First-principles data

r2SCAN + SOC run on ZrCuBiS4 in Imma, orthorhombic (remark: The undoped crystal's own electrons and holes change the coefficient by 10 μV/K or more up to 10¹⁹ per cm³ at 600 K and up to 10²⁰ at 900 K, and the second set's often at heavier doping and lower temperature too. Those values, of which some even have their sign reversed, hang on the gap, and on giving electrons and holes the same relaxation time. r2SCAN usually makes a gap too narrow. HSE06 gives these bands a gap of 0.87 eV) finished: 300 K intrinsic carrier concentration = 5.8e+15 cm⁻³, 600 K intrinsic carrier concentration = 9.3e+17 cm⁻³, 900 K intrinsic carrier concentration = 8.2e+18 cm⁻³
r2SCAN+rVV10 run on SnHgCs2Se4 in P2/c, monoclinic finished: theoretical density = 5.17 g/cm^3, formation energy ΔEcp relative to the most competing phases = 23 meV atom⁻¹, crystal binding energy relative to isolated atoms = 2.95 eV per atom
r2SCAN+rVV10 run on amorphous Ge48Te34Se18 (at.%) (remark: a learned potential made the glass) finished: cv (harmonic, 500 K) = 0.266 kJ/(kg K), cv (harmonic, 600 K) = 0.267 kJ/(kg K)
r2SCAN run on ScCuBi2 in P4/nmm finished: abs. cross section per particle volume (small sphere in water, 400–700 nm) = 13 μm²/μm³, abs. cross section per particle volume (small sphere in water, 700–1350 nm) = 3.9 μm²/μm³
r2SCAN+rVV10 run on amorphous B18C5H40Si37 (density 1.777 g/cm³) (remark: a learned potential made the glass; the alloy has partly unmixed; this method failed its lab check; its conductivities tend to be low) finished: thermal conductivity (Allen-Feldman, 100 K) = 0.285 W/m·K, thermal conductivity (Allen-Feldman, 150 K) = 0.358 W/m·K, thermal conductivity (Allen-Feldman, 200 K) = 0.399 W/m·K, thermal conductivity (Allen-Feldman, 250 K) = 0.425 W/m·K, thermal conductivity (Allen-Feldman, 400 K) = 0.460 W/m·K, thermal conductivity (Allen-Feldman, 500 K) = 0.470 W/m·K
r2SCAN run on Ga3W2Ti4C3 in C2/c, monoclinic finished: mean atomic volume = 13.3 Å^3/atom
r2SCAN run on CoIrTiGe in I-4m2, tetragonal, +2% strain along the [001] axis, no transverse cell relaxation finished: wavenumber of the lowest-lying optical phonon at the Brillouin zone centre (negative if imaginary) = 115.2 cm-1
the study of doping limits (r2SCAN, against HSE06's band edges) run on CdBeSi2As4 in I-4, tetragonal finished: n-type pinning energy below the CBM = 0.523 eV, E_pin(p-type) − E_VBM = 0.10 eV
r2SCAN run on Li2IrGa in F-43m finished: shortest Li–Ga distance = 2.57 Å, shortest Li–Ir distance = 2.57 Å, closest Li–Li contact distance = 2.57 Å
r2SCAN + SOC run on Ca3BO3P in P6_3/mmc, hexagonal, hole carriers finished: thermopower S with 1e+18 carriers/cm³ at 300 K = 757 μV/K, thermopower S with 1e+19 carriers/cm³ at 300 K = 559 μV/K, thermopower S with 1e+20 carriers/cm³ at 300 K = 360 μV/K, thermopower S with 1e+21 carriers/cm³ at 300 K = 156 μV/K
r2SCAN run on trigonal IrTe2 finished: plasma frequency ωp = 4.8 eV, rms Fermi velocity √⟨v_F²⟩ = 0.60 ×10⁶ m/s, N_↑(EF) + N_↓(EF) = 0.61 per eV per atom, electron–phonon coupling constant λ = 0.91, electron–phonon transport coupling constant λtr = 0.89, median phonon energy weighted by α_tr²F(ω)/ω = 9.4 meV [experiment: plasma energy 4.84 eV (roughly, in the basal plane, at 300 K, by optical reflectance, on a single crystal)]
r2SCAN run on AuCu2La in Cmcm, orthorhombic finished: electronic density of states N(EF) with SO coupling = 0.50 per eV per atom
r2SCAN+rVV10 shifted to the HSE06 gap run on Nb2SiTe4 in P-1, triclinic finished: theoretical E_onset − Eg = 0.28 eV, threshold energy for direct absorption of 10 per micrometer = 1.21 eV, direct absorption coefficient at 589 nm = 28 per μm, ideal solar cell efficiency η (thickness L = 0.5 μm, direct absorption) = 7.3 %
EAM (force field) run on AlCuNiZr in P-6m2, hexagonal finished: wavenumber of the lowest-lying optical phonon at the Brillouin zone centre (negative if imaginary) = 88.95 cm-1
r2SCAN run on SnPd2IrSc4 in R-3m, rhombohedral finished: Drude plasma energy ħΩ_p = 3.99 eV, root-mean-square Fermi velocity = 4.74 ×10⁵ m/s, electrical resistivity times electron MFP = 15.4 ×10⁻¹⁶ Ω m², ωp,min = 3.26 eV, Drude plasma energy (maximum over directions) = 4.31 eV, resistivity × MFP along the best axis = 13.2 ×10⁻¹⁶ Ω m²
r2SCAN run on K3NaTh2O6 in C2/c finished: formation energy per atom = -2.82 eV per atom
r2SCAN + SOC run on Ru2Ba5O9Cl2 in P6_3/mmc, hexagonal finished: MAE/V = 0.36 MJ/m³, magnetic anisotropy energy (MAE) = 0.41 meV per magnetic atom
r2SCAN run on Ga2ZnCu2S5 in Cm, monoclinic, (010) plane strained biaxially by +1.2% finished: reciprocal of the direction-averaged inverse hole effective mass = 0.794 m₀, E_strain = 2.575 meV atom⁻¹, ⟨σ∥⟩ (tension positive) = 1.866 GPa
r2SCAN+U run on WScCa2O6 in P2_1/c, monoclinic finished: root-mean-square displacement of tungsten atoms along a at 298 K = 0.053 Å, √⟨u_b²⟩ of W at 298 K = 0.053 Å, 298 K rms displacement ⟨u_c²⟩^(1/2) of tungsten atoms = 0.052 Å, root-mean-square displacement of oxygen atoms along a at 298 K = 0.081 Å, √⟨u_b²⟩ of O at 298 K = 0.083 Å, 298 K rms displacement ⟨u_c²⟩^(1/2) of oxygen atoms = 0.083 Å
r2SCAN+rVV10 run on TbRb5O4 in Pmmn, orthorhombic (remark: 4f moments left out) finished: net spin moment = 0.00 μB per atom
mBEEF run on USeAs in P4/nmm, tetragonal finished: theoretical band gap = 0.00 eV [experiment: band gap 0 eV (PbFCl type, metallic, no gap)]
PBEsol run on Ir3PtGe4 in Pm finished: DOS within ~0.4 eV of EF = 0.379 states/eV per atom
r2SCANh, of the electrons alone, at long wavelengths run on CaBiGaTiO6 in Pc finished: n_max − n_min = 0.050, n = 2.323
r2SCAN run on Sn5Sb in P6/mmm, hexagonal finished: ρ × λ (worst axis) = 9.58 ×10⁻¹⁶ Ω m²